Calculated properties

Q: What does DFT-r2SCAN give for Fe₅Zr₃P₄ (space group Pm, No. 6)?
A: The worst-axis resistivity scaling figure of merit ρ_0 × λ is 141 ×10⁻¹⁶ Ω m².

Task: estimate the Boltzmann equation in r2SCAN+U result for β′-MoO3 (space group P21/c).
Answer: wave-like tunneling fraction of the lattice thermal conductivity at 300 K from the Boltzmann transport equation with r2SCAN+U 16.85 %, lattice thermal conductivity anisotropy κ_max/κ_min at 300 K (r2SCAN+U, BTE) 2.41, lowest directional κ_L at 300 K (r2SCAN+U, phonon BTE) 3.12 W m-1 K-1, average frequency-normalised phonon broadening at 300 K from r2SCAN+U Boltzmann transport calculations 2.35 % and κ_l,avg at T = 300 K from r²SCAN+U 4.70 W m-1 K-1

Task: estimate the r2SCAN+rVV10 result for (ClO2)GeF5 (space group C2221).
Answer: average Bader volume of Ge 5.5 Å^3, average Bader volume of Cl 11.0 Å^3, average Bader volume of O 14.8 Å^3 and average Bader volume of F 14.0 Å^3

Q: What does r2SCAN+rVV10 give for C₁₁H₁₁ClN₂O₃ (space group P1̄, No. 2)?
A: The nearest-neighbour C–H distance is 1.08 Å, the nearest-neighbour C–N distance is 1.30 Å, the nearest-neighbour C–O distance is 1.33 Å, the nearest-neighbour C–C distance is 1.39 Å and the nearest-neighbour C–Cl distance is 1.79 Å.

Q: What does DFT-r2SCAN give for Au4SnSb (space group F-43m)?
A: The average Bader volume of Au is 19.7 Å^3, the average Bader volume of Sn is 21.8 Å^3 and the average Bader volume of Sb is 24.4 Å^3.

Task: estimate the r2SCAN+rVV10 shifted to the HSE06 gap result for C17H15ClO3S (space group P-1).
Answer: n (λ = 589 nm, E at 32° to a) 1.72, refractive index at 589 nm at 25° to the c axis 1.85 and index of refraction at 589 nm along a principal axis tilted 43° from b 2.01

Q: What does DFT-r2SCAN give for GaSc₂Ge₂ (space group P4/mbm, No. 127)?
A: The Fermi-level DOS projected onto Sc 3d orbitals (per eV per Sc atom) is 0.61, the Fermi-level DOS projected onto Ga 4s orbitals (per eV per Ga atom) is 0.27, the Fermi-level DOS projected onto Ga 4p orbitals (per eV per Ga atom) is 0.18, the Fermi-level DOS projected onto Ge 4s orbitals (per eV per Ge atom) is 0.063 and the Fermi-level DOS projected onto Ge 4p orbitals (per eV per Ge atom) is 0.20.

Q: What does r2SCAN with spin–orbit coupling give for electrons in BiInS3 (space group Pnma)?
A: The 900 K Seebeck coefficient when doped to 1e+18 carriers per cubic centimeter is -580 uV/K, the 900 K Seebeck coefficient when doped to 1e+19 carriers per cubic centimeter is -384 uV/K, the 900 K Seebeck coefficient when doped to 1e+20 carriers per cubic centimeter is -197 uV/K and the 900 K Seebeck coefficient when doped to 1e+21 carriers per cubic centimeter is -65 uV/K.

Q: What does r2SCAN+rVV10 shifted to the HSE06 gap give for CuCs₂Cl₇ (space group I4/mmm, No. 139)?
A: The long-wavelength refractive index is 2.27, the clamped-ion dielectric permittivity ε(∞) is 5.16, the real refractive index (589 nm) is 2.54, the birefringence Δn at long wavelengths is 0.059, the double refraction for 589 nm light is 0.389 and the photon energy hν at the 1 per micron onset of direct absorption is 1.78 eV.

Task: estimate the r2SCAN+U and HSE06 result for V₂CaO₄ (space group C222₁, No. 20) (remark: signs depend on the cell's orientation).
Answer: piezoelectric coefficient e14 0.01 C m⁻², piezoelectric coefficient e25 -0.01 C m⁻² and piezoelectric coefficient e36 0.13 C m⁻²

Experimentally, CoF2 (P42/mnm) has a formation enthalpy of -671.5 kJ/mol (tetragonal, 298 K).
Task: estimate the BEEF-vdW result for CoF₂ (space group P4₂/mnm, No. 136).
Answer: ΔH_f -1.91 eV/atom

Q: What does DFT-r2SCAN give for Hg₂TlRbF₈ (space group P2/m, No. 10)?
A: The V/N is 16.5 Å³ per atom.

Q: What does DFT-r2SCAN give for AgInTe2O8 (space group C2/m)?
A: The calculated E_gap is 0.36 eV.

Task: estimate the DFT-r2SCAN result for Rh₉WTi₂ (space group R3m, No. 160).
Answer: worst-axis resistivity scaling figure of merit ρ_0 × λ 13.4 ×10⁻¹⁶ Ω m²

Q: What does DD-r2SCANH give for PbNaSeF (space group P4/nmm, No. 129)?
A: The calculated E_gap is 2.71 eV.

In experiments on NbPt2 (Immm), the volume is 15.60 Å³/atom (diffraction).
Q: What does BLYP give for NbPt2 (space group Immm)?
A: The V/N is 16.9 Å³ per atom.

Task: estimate the r2SCAN+rVV10 result for PaTl₂Rb₃Se₆ (space group C2/m, No. 12).
Answer: Fermi-level DOS projected onto Tl 6s orbitals (per eV per Tl atom) 0.46, Fermi-level DOS projected onto Tl 6p orbitals (per eV per Tl atom) 0.016, Fermi-level DOS projected onto Pa 6d orbitals (per eV per Pa atom) 0.31, Fermi-level DOS projected onto Pa 5f orbitals (per eV per Pa atom) 0.38 and Fermi-level DOS projected onto Se 4p orbitals (per eV per Se atom) 0.22

Q: What does DFT-r2SCAN give for Hf₄Si₂AsS (space group P6̄m2, No. 187) (remark: doubtful)?
A: The real refractive index (589 nm) is 2.863 and the k (589 nm) is 3.002.

Task: estimate the SG4 result for RhSrBaGe (space group R3m, No. 160).
Answer: N(E) within ~0.2 eV of E_F 1.069 states/eV per atom

Task: estimate the r2SCAN with spin–orbit coupling result for Rb₆Br₂Cl₃F (space group C2/m, No. 12).
Answer: spin splitting ΔE_VB 0.00 meV, linear-in-k valence-band spin-splitting parameter 0.00 eV Å, spin splitting Δ_CB 0.00 meV and linear spin-splitting coefficient of the conduction band 0.00 eV Å

Q: What does DFT-r2SCAN give for V₂NbTlO₈ (space group Pnma, No. 62)?
A: The energy above the convex hull is 0.0 meV per atom, the cohesive energy per atom is 5.86 eV/atom, the calculated density is 4.71 g/cm3 and the formation energy with SOC is -2.460 eV/atom.

Q: What does r2SCAN+rVV10 give for NpPaK₂S₄ (space group P2/m, No. 10)?
A: The DOS at E_F with SOC is 0.37 per eV per atom.

Task: estimate the DFT (LDA) result for Pb6SnTe7 (space group R-3m) (remark: doubtful).
Answer: electron band mass 0.12 m₀

Experiment gives V2NiSe4 (C2/m) a volume of 17.41 Å³/atom (diffraction).
Task: estimate the DFT-r2SCAN result for V₂NiSe₄ (space group C2/m, No. 12).
Answer: V/N 18.8 Å³ per atom